Calculated properties

At the DFT (r2SCAN) level, Rh2MnIn (P4/mmm) shows an interband ε2 (3 eV) of 14 and an interband ε2 (5 eV) of 7.0.
At the DFT (r2SCAN) level, YMgAl (Imma) shows a width of hyperbolic range of 0.00 eV and a mean interband ε2 from 800 to 2500 nm of 33.
According to DFT (r2SCAN), Li7NpO6 (R3) has a formation energy of -2.37 eV/atom.
At the r²SCAN+rVV10 level, BiInS3 (Pnma) shows an elastic constant (C44) of 17.9 GPa, an elastic constant (C55) of 13.2 GPa and an elastic constant (C66) of 31.0 GPa.
According to PET-OMat-S (machine-learned potential), Ga5N2AsSb2 (R3m) has a lowest optical phonon at the zone centre (negative if imaginary) of 29.81 cm⁻¹.
At the DFT (r2SCAN) level, ScPd6Ge (Amm2) shows an electrons per atom (filled shells, Sc 3d) of 1.7, a band centre from the Fermi level (filled shells, Sc 3d) of -2.98 eV, an electrons per atom (filled shells, Pd 4d) of 9.3, a band centre from the Fermi level (filled shells, Pd 4d) of -2.97 eV, an electrons per atom (filled shells, Ge 4s) of 1.4 and a band centre from the Fermi level (filled shells, Ge 4s) of -9.18 eV.
According to vdW-DF2, Mg6SnAl (P4/mmm) (+1% biaxial strain parallel to (100)) has a volume of 23.0 Å³/atom.
According to r²SCAN+rVV10, SrAuScTe3 (Pnma) has a nearest neighbours (Au–Te) of 2.66 Å, a nearest neighbours (Sc–Te) of 2.97 Å and a nearest neighbours (Sr–Te) of 3.39 Å.
According to DFT (r2SCAN), K4Mg3H10 (I4/mmm) has a formation energy of -0.36 eV/atom.
According to r²SCAN with HSE06 band edges, Cl on O's site in Sc(TeO3)F (Pnna) (site 8e at 0.05 0.16 0.35, in the growth that favours it most) has a formation energy with Fermi level at valence band top (charge +1) of -0.60 eV, a formation energy with Fermi level at valence band top (charge 0) of 2.17 eV and a formation energy with Fermi level at valence band top (charge -1) of 5.03 eV.
At the DFT (r2SCAN) level, SmSF (P4/nmm) (under an applied pressure of 16 GPa) shows a calculated band gap of 0.00 eV. In the lab, SmSF (P4/nmm) at ambient pressure shows a band gap of 2.53 eV (optical absorption edge).
According to r²SCAN+rVV10, La2PtS (R-3m) has a field gradient Vzz (La) of -7.01 ×10²¹ V/m², a field gradient's asymmetry (La) of 0.00, a quadrupole coupling size (La) of 34.9 MHz, a highest NQR line (La) of 7.48 MHz, a field gradient Vzz (S) of -0.51 ×10²¹ V/m² and a field gradient's asymmetry (S) of 0.00.
At the r²SCAN+rVV10 and r²SCAN level, In4As3P (P-43m) shows an electron Frohlich coupling of 0.053, an electron polaron binding of 1.7 meV, an electron polaron mass of 0.026 m_e, a hole Frohlich coupling of 0.203, a hole polaron binding of 6.6 meV and a hole polaron mass of 0.48 m_e.
According to r²SCAN+rVV10, Gd3MnI3 (P21/m) has a states at Fermi level with spin-orbit coupling of 0.29 per eV per atom.
At the DFT (r2SCAN) level, Ni2Ga (C2/m) shows a mean Bader charge (Ni) of -0.19 e and a mean Bader charge (Ga) of 0.39 e.
According to hybrid DFT (HSE06), C6H5ClIN (P212121) has a calculated band gap of 4.01 eV.
According to DFT (r2SCAN), FeCo6Ga3 (P21/m) has a states at the Fermi level per eV per atom of its element (Fe 3d) of 0.10, a states at the Fermi level per eV per atom of its element (Co 3d) of 0.27, a states at the Fermi level per eV per atom of its element (Ga 4s) of 0.034 and a states at the Fermi level per eV per atom of its element (Ga 4p) of 0.15.
At the DFT (r2SCAN) level, hexagonal PuGa3 shows a formation energy of -0.47 eV/atom.
According to DFT (r2SCAN), LaZrO2N (Pnma) has a field gradient Vzz (La) of -11.9 ×10²¹ V/m², a field gradient's asymmetry (La) of 1, a quadrupole coupling size (La) of 59.5 MHz, a highest NQR line (La) of 11.4 MHz, a field gradient Vzz (Zr) of -8.71 ×10²¹ V/m² and a field gradient's asymmetry (Zr) of 0.16.
According to DFT (r2SCAN), Y2MgSn2 (P4/mbm) has an elastic constant (C11) of 108 GPa, an elastic constant (C12) of 40.4 GPa, an elastic constant (C13) of 44.7 GPa, an elastic constant (C33) of 116 GPa, an elastic constant (C44) of 59.7 GPa and an elastic constant (C66) of 53.3 GPa.
At the hybrid DFT (HSE06) level, Hf2ZrPd4As4 (Pm) shows a calculated band gap with spin-orbit coupling of 0.00 eV.
At the hybrid DFT (HSE06) level, TlGeF3 (P21/m) shows a calculated least direct gap of 4.39 eV, a calculated band gap with spin-orbit coupling of 3.97 eV and a calculated least direct gap with spin-orbit coupling of 4.28 eV.
According to DFT (r2SCAN), a neutral C interstitial in Hf12ZrAl3 (P4/mmm) (32-atom cell) has a density of states within about 0.4 eV of the Fermi level of 0.876 states/eV per atom.
At the DFT (r2SCAN) level, WCoNi2 (Cmcm) shows a nearest neighbours (Ni–Ni) of 2.48 Å and a nearest neighbours (W–Co) of 2.50 Å.